Within r²SCAN, Na2SO3 (space group P-3) (nonmagnetic calculation) is found to have an E_form of -1.81 eV per atom. In experiments on Na2SO3 (P-3), the formation enthalpy is -1100.8 kJ/mol (298 K).
Within rev-vdW-DF2, GaS2 (space group R3m) is found to have a density of 3.07 g cm⁻³ and an energy relative to competing phases of 335 meV per atom.
Within r²SCAN, Y3RhCu3 (space group C2/m) is found to have an ε″ (interband, 0.5 eV) of 77, an ε″ (interband, 0.75 eV) of 45, an ε″ (interband, 1 eV) of 34, an ε″ (interband, 1.25 eV) of 25, an ε″ (interband, 1.5 eV) of 22 and an ε″ (interband, 2 eV) of 17.
Within HSE06+D3(BJ), C4H8N10O8 (space group P-1) (remark: doubtful: the cell isn't fully relaxed) is found to have a cell volume per atom of 9.8 Å³ per atom. As measured, it has a volume of 9.79 Å³/atom (296 K, diffraction).
HfNiCuSi2 (space group I-4m2) was studied in r²SCAN, where its shear modulus equals 89.3 GPa, its elastic modulus equals 229 GPa, its negative ratio of transverse to axial strain equals 0.28, its density equals 8.69 g cm⁻³, its bulk modulus −V(∂P/∂V) equals 177 GPa and its universal anisotropy index A^U equals 0.18.
Within r²SCAN+rVV10, Rb3Tl2NpSe6 (space group C2/m) is found to have a N(EF) with SOC of 0.42 per eV per atom.
Na2TiSe3 (space group C2/m) was studied in r²SCAN shifted to the HSE06 gap, where its long-wavelength limit of the optical refractive index n∞ equals 2.87, its electronic dielectric constant equals 8.24, its refractive index at 589 nm equals 3.95, its optical birefringence (λ → ∞) equals 0.357, its birefringence at 589 nm equals 0.707 and its photon energy at which the direct absorption coefficient reaches 1 μm⁻¹ equals 1.87 eV.
SrCaSeS (space group R3m) (at T = 600 K) was studied in r²SCAN+rVV10, where its κ_lat (a axis) equals 3.5 W/(m K), its b-direction phonon thermal conductivity kph equals 3.5 W/(m K) and its c-axis lattice thermal conductivity equals 3.3 W/(m K).
Within the study of a defect (r²SCAN+rVV10, against HSE06's band edges, with one trapped carrier's self-interaction removed), the point defect As_Se in HgZn2Se3 (space group Cc) is found to have a mid-gap defect formation energy in the most favourable chemical-potential limit of 1.01 eV.
Sb2Se3(100) [Pnma] on top of Ga2AsP(100) [P-4m2] [zincblende (110)] was studied in r²SCAN+rVV10 with HSE06 band edges, where its valence-band offset (Sb2Se3 minus Ga2AsP) equals -0.71 eV and its conduction-band offset (Sb2Se3 minus Ga2AsP) equals -1.13 eV.
Within GGA-PBEsol, Na2BaCaTa4O12 (space group Immm) is found to have a cell volume per atom of 12.4 Å³ per atom.
In(SeO3)(OH) (space group P-1) was studied in r²SCAN with spin–orbit coupling, where its valence-band spin-splitting energy equals 0.00 meV, its linear spin-splitting coefficient for holes equals 0.00 eV Å, its conduction-band spin splitting equals 0.00 meV and its spin-splitting coefficient αCB equals 0.00 eV Å.
Within HSE, the point defect V_Y in YAl3N4 (space group Cm) is found to have an emission linewidth at room temperature for hole capture by the -1 charge state of 0.75 eV.
Within HSE, Cs2UI5Cl (space group I4mm) is found to have a calculated Eg^dir of 2.72 eV.
Ir2ZnSn2 (space group Immm) was studied in r²SCAN, where its wavelength of the dip in R(λ) equals 410 nm and its reflectivity at the dip wavelength equals 37 %.
Within r²SCAN, Cu2BeGeS4 (space group I-42m) is found to have an electron DOS mass mde of 0.79 m_0, an effective DOS Nc (T = 300 K) of 1.8e+19 cm^-3, an energy difference between the first and second conduction bands of 1.13 eV, a hole effective mass mp* of 0.74 m_0, a valence-band density-of-states effective mass of 1.5 m_0 and a VB effective density of states at room temperature of 4.8e+19 cm^-3.
Holes in MgGaAlS4 (space group I-4) was studied in HSE06 with spin–orbit coupling, where its Seebeck coefficient at 600 K and a carrier concentration of 1e+18 cm⁻³ equals 841 μV K⁻¹, its Seebeck coefficient at 600 K and a carrier concentration of 1e+19 cm⁻³ equals 643 μV K⁻¹, its Seebeck coefficient at 600 K and a carrier concentration of 1e+20 cm⁻³ equals 444 μV K⁻¹ and its Seebeck coefficient at 600 K and a carrier concentration of 1e+21 cm⁻³ equals 245 μV K⁻¹.
K2NaZn2H5C4O14 (space group P21/c) was studied in r²SCAN+rVV10, where its energy above the convex hull equals 0.0 meV per atom, its cohesive energy equals 4.76 eV per atom and its density equals 2.92 g cm⁻³.
Within LDA, the neutral point defect V_Zn (next to 7 Ga and 3 Zn) in LaZn5Ga7 (space group C2) (supercell size: 26 atoms) is found to have a density of states N(E) averaged over approximately EF ± 0.4 eV of 0.347 states/eV per atom.
Within r²SCAN, Pr2AuP2O (space group C2/m) is found to have a lightness (L*) of 67, a colour parameter a* of -3, a b* of 0.00 and a chroma C* of 3.
Within r²SCAN, Y6IrO12 (space group R-3) is found to have a Curie–Weiss temperature of -11 K.
Within r²SCAN, Sc3Co2In3 (space group P-62m) is found to have a shortest Sc–Co distance of 2.75 angstrom and a shortest Co–In distance of 2.82 angstrom.
Mg3Ir (space group Pnma) was studied in r²SCAN, where its ε″ (interband, 3 eV) equals 11 and its ε″ (interband, 5 eV) equals 4.0.
Hf3NbZn4 (space group P4/mmm) was studied in r²SCAN, where its N(EF) with SOC equals 0.23 per eV per atom and its E_coh (SOC) equals 3.95 eV per atom.